Calculated properties

compound, space group, case, functional, remark, result, lab value
C13H20BNO2, "P-1, #2", -, r²SCAN+rVV10 shifted to the HSE06 gap, -, onset of direct absorption at 1 per μm 5.15 eV; computed onset above band gap 0.08 eV; onset of direct absorption at 10 per μm 5.24 eV; direct absorption at 589 nm 0.00 per μm; efficiency of an ideal solar cell 0.5 μm thick by direct absorption 0.0 %, -
Y2CuZn, "P4/mmm, #123", -, r2SCAN meta-GGA, -, resistivity times mean free path along worst axis 16.1 ×10⁻¹⁶ Ω m², -
gold trichloride, "P2_1/c, #14", biaxially strained by -0.5% in the (001) plane, rev-vdW-DF2, -, volume 25.8 Å³/atom, unstrained AuCl3 (P21/c): volume 26.81 Å³/atom (diffraction)
As4Te4, P21/c, (110) surface, r²SCAN+rVV10, -, surface energy 0.24 J/m2, -
matlockite-type strontium chlorofluoride, "P4/nmm, #129", fluorine self-interstitial (F_{i}), r²SCAN with HSE06 band edges, further charges may be stable, transition level above valence band (+1/0) 1.83 eV; transition level below conduction band (+1/0) 5.54 eV; transition level above valence band (0/-1) 1.99 eV; transition level below conduction band (0/-1) 5.38 eV, -
β-PtO2, Pnnm, "interstitial O, in equilibrium with the phases into which the crystal would decompose", r²SCAN with HSE06 band edges, -, formation energy with Fermi level in mid gap 3.86 eV, -
ZrCrB, P4/nmm, -, r2SCAN meta-GGA, -, elastic constant (C11) 232 GPa; elastic constant (C12) 183 GPa; elastic constant (C13) 104 GPa; elastic constant (C33) 327 GPa; elastic constant (C44) 151 GPa; elastic constant (C66) 133 GPa, -
boron trioxide-II, -, "(100) face, O termination above B", r2SCAN meta-GGA, -, outer atoms move out from slab middle (O) 0.07 Å, -
BaMgIn2Ga, "I-4m2, #119", -, r2SCAN meta-GGA, -, elastic constant (C11) 64.6 GPa; elastic constant (C12) 28.0 GPa; elastic constant (C13) 27.0 GPa; elastic constant (C33) 70.2 GPa; elastic constant (C44) 27.4 GPa; elastic constant (C66) 27.3 GPa, -
Al(111)/YAlO3(100) (orthorhombic perovskite type) stack, -, -, r²SCAN+rVV10, -, spacing 2.04 Å, -
Ba2IrZnO6, "Fm-3m, #225", at 3 GPa, AM05+U, not the ground state, net magnetic moment 0.23 μB/atom, -
AtI, Cmcm, -, r²SCAN+rVV10, -, distance to the next valence band 0.00 eV, -
BiInS3, "Pnma, #62", "(103) face, S termination above 3 S, from the bulk band edges", r²SCAN+rVV10, -, surface ionization energy 6.61 eV, -
α-nickel molybdate, -, biaxially strained by +2.4% in the (001) plane, HSE06 hybrid DFT, -, lattice constant a 9.829 Å; lattice constant b 8.995 Å; lattice constant c 7.525 Å; density 4.806 g/cm³; mean distance to the nearest neighbour 1.818 Å; shortest distance from Ni to its first shell of neighbours 2.015 Å, "NiMoO4 (C2/m): a = 9.566, b = 8.734, c = 7.649 Å (single crystal, 298 K, X-ray diffraction, on the paper's own axes)"
Ca2BiF, "P4/nmm, #129", -, r2SCAN meta-GGA, -, bulk over shear modulus 1.73; longitudinal sound speed 4.00 km/s; transverse sound speed 2.28 km/s; mean sound speed 2.54 km/s; Debye temperature 261 K; minimum lattice thermal conductivity 0.57 W/(m K), -
HfZr3Ti4Ge4, "Amm2, #38", biaxially strained by -3.6% in the (010) plane, r2SCAN meta-GGA, -, longest distance from Hf to its first shell of neighbours 2.831 Å; strain normal to the (010) plane 2.346 %, -
ordered Ta0.5Nb0.5B, "Amm2, #38", -, r2SCAN meta-GGA, -, nearest neighbours (B–B) 1.89 Å; nearest neighbours (Nb–B) 2.40 Å; nearest neighbours (Ta–B) 2.40 Å, -
Y5Ge2Bi, I4/mcm, -, r2SCAN meta-GGA, -, mean Bader basin volume (Y) 19.6 Å³; mean Bader basin volume (Ge) 33.5 Å³; mean Bader basin volume (Bi) 45.9 Å³, -
cubic rubidium hexabromotellurate, -, -, r²SCAN+D3, -, formation energy -1.20 eV/atom, -
Cu2CoF9, "C2/m, #12", -, r²SCAN+U shifted to the HSE06 gap, -, refractive index at long wavelengths 1.95; electronic permittivity 3.80; refractive index at 589 nm 2.13; birefringence at long wavelengths 0.019; birefringence at 589 nm 0.032; Abbe number 6.3, -
AgCu3F9, P21/m, -, r2SCAN meta-GGA, -, elastic constant (C11) 114 GPa; elastic constant (C12) 45.2 GPa; elastic constant (C13) 62.1 GPa; elastic constant (C22) 143 GPa; elastic constant (C23) 31.4 GPa; elastic constant (C33) 116 GPa, -
TaV14W, "Cmmm, #65", -, r2SCAN meta-GGA, -, nearest neighbours (V–V) 2.53 Å; nearest neighbours (Ta–V) 2.62 Å; nearest neighbours (V–W) 2.62 Å, -
Ca2HfZrO6, "P2_1/c, #14", holes in the valence band, HSE06 with spin–orbit coupling, -, Seebeck coefficient at 600 K (doping 1e+18 per cm³) 762 μV/K; Seebeck coefficient at 600 K (doping 1e+19 per cm³) 564 μV/K; Seebeck coefficient at 600 K (doping 1e+20 per cm³) 370 μV/K; Seebeck coefficient at 600 K (doping 1e+21 per cm³) 197 μV/K, -
carbon diselenide, "Pa-3, #205", -, DFT-LDA, -, computed band gap 1.97 eV, -
silver antimony telluride, "R-3m, #166", -, HSE06 with spin–orbit coupling, -, undoped Seebeck coefficient (300 K) 25 μV/K; undoped Seebeck coefficient (600 K) 27 μV/K; undoped Seebeck coefficient (900 K) 19 μV/K, -
C6H5ClIN, "P2_12_12_1, #19", -, r²SCAN+rVV10 shifted to the HSE06 gap, -, onset of direct absorption at 1 per μm 4.04 eV; computed onset above band gap 0.03 eV; onset of direct absorption at 10 per μm 4.23 eV; direct absorption at 589 nm 0.00 per μm; efficiency of an ideal solar cell 0.5 μm thick by direct absorption 0.0 %, -
Sc2Ir5P2, "P4/mmm, #123", -, r2SCAN meta-GGA, -, electron phonon coupling lambda 0.24; three lowest branches share of lambda 15 %; superconducting temperature 0.00 K; superconducting temperature anisotropic 0.00 K; Sommerfeld coefficient with phonon enhancement 8.2 mJ/(K² mol of formula units); states of both spins at Fermi level 0.31 per eV per atom, -
SrMnNiAs2, "I-4m2, #119", -, r2SCAN meta-GGA, -, bulk modulus 60 GPa, -
WRh8, "I4/mmm, #139", -, r2SCAN meta-GGA, -, nearest neighbours (Rh–Rh) 2.63 Å; nearest neighbours (W–Rh) 2.66 Å, -
87R-SiC, R3m, "+2.4% biaxial strain in the (11-20) plane, other dimensions held", GFN1-xTB (tight binding), -, computed band gap 2.17 eV, "unstrained SiC (4H polytype, P63mc): band gap 3.26 eV"
BaNd2CoO5, "Immm, #71", -, r²SCAN+U, -, bulk modulus 130 GPa, -
Ta2MnPt9, "P4/mmm, #123", -, r2SCAN meta-GGA, -, net magnetic moment 0.00 μB/atom, -